Simulation summary

formula; symmetry; case; theory; remark; formation energy [eV per atom]; measured
intermetallic Ba2Mg16Ga; R3m; -; r2SCAN; -; -0.08; -
intermetallic Cu3Zn4; P63/m; -; r2SCAN; -; -0.09; -
magnesium chromium sulfide Mg6CrS8; Fm-3m; -; r2SCAN; -; -1.45; -
titanium molybdenum aluminum carbide TiMo5Al2C4; P3m1; -; HSE06; doubtful: it includes the strain energy of another functional's geometry; -0.19; -
monoclinic vanadium(IV) telluride; C2/m; -; r2SCAN+rVV10; -; -0.45; -
Mo3WTe2S2Se4; Pm; SL with (m, n) = (4, 4); r2SCAN+D3(BJ); -; -0.65; -
D022 titanium trialuminide; I4/mmm; -; LDA; -; -0.41; formation enthalpy -147.7 kJ/mol, or -0.3827 eV/atom (298 K, direct reaction calorimetry)
In5GaBi2; Pbam; -; r2SCAN+rVV10; -; 0.07; -
B2 YIr; Pm-3m; -; revTPSS; -; -0.69; formation enthalpy -132 kJ/mol (powder, direct synthesis calorimetry at 1473 K)
intermetallic TiV2Fe; Immm; -; r2SCAN; -; -0.09; -
rubidium lithium yttrium iodide RbLiYI5; C2/c; -; r2SCAN+rVV10; -; -1.56; -
Y3HfSb5; P63/mcm; -; r2SCAN+rVV10; -; -1.02; -
intermetallic Zr2Cd3Ga; Fmmm; -; PBEsol; -; -0.21; -
zinc vanadium selenide Zn2VSe4; I-4; -; OFR2; doubtful: it includes the strain energy of another functional's geometry; -0.59; -
Ra2YOsO6; Fm-3m; -; r2SCAN; -; -2.71; -
CrSi2; I4/mmm; -; r2SCAN; -; -0.27; CrSi2 (P6222): formation enthalpy -80 kJ/mol (298 K)
intermetallic Sc2TaIr9; P4/mmm; -; r2SCAN; -; -0.69; -
B2 RuGa; Pm-3m; -; AM05; -; -0.32; formation enthalpy -70.8 kJ/mol (by direct synthesis calorimetry)
intermetallic ScHfZrAl3; Imm2; -; PBEsol; -; -0.42; -
intermetallic RuAgCu2; P2/m; -; r2SCAN; doubtful: it includes the strain energy of another functional's geometry; 0.34; -
strontium bismuth arsenide Sr3BiAs; P21/c; -; r2SCAN+rVV10; -; -1.20; -
intermetallic ScMn2Pt3; C2/m; -; r2SCAN; -; -0.91; -
CsUO2(NO3)3; R-3c; -; r2SCAN; -; -1.29; -
intermetallic Ti5NiGa4; P4/mmm; -; r2SCAN; -; -0.49; -
In4Sb3Se; I4/mmm; -; r2SCAN+rVV10; -; -0.21; -
zinc beryllium telluride ZnBeTe2; P-4m2; -; r2SCAN+rVV10; -; -0.48; -
CsKTiSeS2; C2/m; -; r2SCAN+rVV10; -; -1.56; -
Ti6C2O3N; C2/m; -; r2SCAN; -; -2.09; -
Cd3InGa2As3S3; Pmm2; -; r2SCAN; -; -0.59; -
Mg2NiAl; P63/mmc; -; MACE-MPA-0 (machine-learned potential); -; -0.23; -
Hf3Ru3GeAs2; P-62m; -; r2SCAN; -; -0.86; -
titanium molybdenum boride Ti3Mo3B4; Amm2; -; r2SCAN; -; -0.71; -